Computed values

FeCl3 [P312] (at 300 K) was studied in r2SCAN+U+rVV10, where its upper cut-off frequency enclosing 50% of the integrated spectral thermal conductivity κ(ω) for 100 nm grains equals 53 1/cm and its upper cut-off frequency enclosing 90% of the integrated spectral thermal conductivity κ(ω) for 100 nm grains equals 131 1/cm.

HfZr2InC [P4/mmm, tetragonal] was studied in DFT (r2SCAN), where its mean atomic volume equals 18.8 Å^3/atom.

Cu3Sn [I4/mmm, tetragonal] was studied in DFT (PBEsol), where its calculated VBM–CBM gap equals 0.00 eV. Experimentally, Cu3Sn (phase not stated) has a band gap of 0 eV (a metal, no gap).

Within DFT (r2SCAN), W2Co21B6 [Fm-3m, cubic] is found to have a mean atomic volume of 9.7 Å^3/atom. In the lab, it shows a volume of 9.97 Å³/atom (diffraction).

Rh2FeGa [Fm-3m, cubic] was studied in DFT (r2SCAN), where its lightness in the CIE L*a*b* color space equals 79, its color coordinate a* equals 0.00, its color parameter b* equals -3 and its chroma C* equals 3.

Within DFT (r2SCAN), La4Zn3Si5 [P-6m2] is found to have an incompressibility of 82 GPa.

Within r2SCAN with spin–orbit coupling, BaSr2WN4 [Pbca, orthorhombic] is found to have a spin splitting ΔEVB of 0.00 meV, a VB spin-splitting coefficient α of 0.00 eV Å, a conduction band spin-splitting energy of 0.00 meV and a spin-splitting parameter α of the conduction band of 0.00 eV Å.

The (110) surface of L-Mg2NF (8.9 Å slab) was studied in HSEsol, where its surface EA equals 2.75 eV.